| formula | symmetry | measured | method | result |
|---|---|---|---|---|
| YbCdSn | P-62m | Sommerfeld coefficient = 27.99 mJ/(mol K²) (from 4 to 7 K, from the heat capacity, on single crystals) | r²SCAN | energy above hull 0.0 meV/atom; cohesive energy 2.69 eV/atom; states at Fermi level 0.17 per eV per atom; unenhanced Sommerfeld coefficient 1.23 mJ/(mol K²); density 8.70 g/cm³; formation energy with spin-orbit coupling -0.563 eV/atom |
| Pt$_{3}$ScSi$_{2}$ | C2/m | - | r²SCAN | energy above hull 52 meV/atom; cohesive energy 6.08 eV/atom; states at Fermi level 0.41 per eV per atom; unenhanced Sommerfeld coefficient 5.82 mJ/(mol K²); density 11.86 g/cm³; formation energy with spin-orbit coupling -0.986 eV/atom |
| In$_{4}$AgSr | Cmcm | - | r²SCAN | energy above hull 6 meV/atom; cohesive energy 2.73 eV/atom; states at Fermi level 0.30 per eV per atom; unenhanced Sommerfeld coefficient 4.26 mJ/(mol K²); density 7.00 g/cm³ |
| Bi$_{4}$Pd$_{3}$Sr$_{2}$ | Fmmm | - | r2SCAN+rVV10 | energy above hull 82 meV/atom; cohesive energy 3.62 eV/atom; states at Fermi level 0.46 per eV per atom; unenhanced Sommerfeld coefficient 9.72 mJ/(mol K²); density 9.23 g/cm³; formation energy with spin-orbit coupling -0.554 eV/atom |
| ScPd5Al4 | P4/mmm | - | r²SCAN | energy above hull 48 meV/atom; cohesive energy 4.78 eV/atom; states at Fermi level 0.43 per eV per atom; unenhanced Sommerfeld coefficient 10.1 mJ/(mol K²); density 7.64 g/cm³ |
| Ti2PdPtGa2 | P-6m2 | - | r²SCAN | energy above hull 5 meV/atom; cohesive energy 4.92 eV/atom; states at Fermi level 0.39 per eV per atom; unenhanced Sommerfeld coefficient 5.46 mJ/(mol K²); density 9.74 g/cm³; formation energy with spin-orbit coupling -0.783 eV/atom |
| HgCd4O5 | I4/m | - | r²SCAN | energy above hull 46 meV/atom; cohesive energy 2.94 eV/atom; states at Fermi level 0.07 per eV per atom; unenhanced Sommerfeld coefficient 1.6 mJ/(mol K²); density 9.12 g/cm³; formation energy with spin-orbit coupling -1.044 eV/atom |
| AlCuTm | P$\bar{6}$2m | - | r²SCAN | energy above hull 0.0 meV/atom; states at Fermi level 0.56 per eV per atom; unenhanced Sommerfeld coefficient 3.99 mJ/(mol K²); density 7.90 g/cm³ |
| CuLa$_{2}$N | Cmcm | - | r²SCAN | energy above hull 47 meV/atom; cohesive energy 4.95 eV/atom; states at Fermi level 0.67 per eV per atom; unenhanced Sommerfeld coefficient 6.28 mJ/(mol K²); density 6.90 g/cm³ |
| Ta3Se4S2 | P3m1 | - | r2SCAN+rVV10 | energy above hull 21 meV/atom; cohesive energy 5.67 eV/atom; states at Fermi level 0.45 per eV per atom; unenhanced Sommerfeld coefficient 9.54 mJ/(mol K²); density 7.73 g/cm³; formation energy with spin-orbit coupling -1.007 eV/atom |
| Ta$_{5}$Ge$_{3}$C | P6$_{3}$/mcm | - | r²SCAN | energy above hull 4 meV/atom; cohesive energy 7.03 eV/atom; states at Fermi level 0.31 per eV per atom; unenhanced Sommerfeld coefficient 6.48 mJ/(mol K²); density 13.87 g/cm³; formation energy with spin-orbit coupling -0.471 eV/atom |
| AgTiZr$_{4}$ | P4/mmm | - | r²SCAN | energy above hull 50 meV/atom; cohesive energy 5.05 eV/atom; states at Fermi level 1.00 per eV per atom; unenhanced Sommerfeld coefficient 14.16 mJ/(mol K²); density 6.74 g/cm³ |
| PdNiSr$_{6}$ | P$\bar{3}$1c | - | r²SCAN | energy above hull 47 meV/atom; cohesive energy 2.59 eV/atom; states at Fermi level 0.57 per eV per atom; unenhanced Sommerfeld coefficient 10.72 mJ/(mol K²); density 3.39 g/cm³ |
| Sr$_{2}$Pd$_{6}$GeBi | C2/m | - | r²SCAN | energy above hull 74 meV/atom; cohesive energy 4.00 eV/atom; states at Fermi level 0.42 per eV per atom; unenhanced Sommerfeld coefficient 9.8 mJ/(mol K²); density 8.15 g/cm³; formation energy with spin-orbit coupling -0.554 eV/atom |
| Hf$_{4}$SiTe$_{5}$ | C2/m | - | r2SCAN+rVV10 | energy above hull 74 meV/atom; cohesive energy 5.29 eV/atom; states at Fermi level 0.40 per eV per atom; unenhanced Sommerfeld coefficient 9.3 mJ/(mol K²); density 8.67 g/cm³; formation energy with spin-orbit coupling -0.874 eV/atom |
| SnBa$_{2}$Te$_{5}$ | Cm | SnBa2Te5 (orthorhombic): density = 5.953 g/cm³ (single crystal, calculated from lattice parameters, X-ray) | r2SCAN+rVV10 | energy above hull 117 meV/atom; cohesive energy 3.62 eV/atom; states at Fermi level 0.07 per eV per atom; unenhanced Sommerfeld coefficient 1.36 mJ/(mol K²); density 5.63 g/cm³; formation energy with spin-orbit coupling -1.062 eV/atom |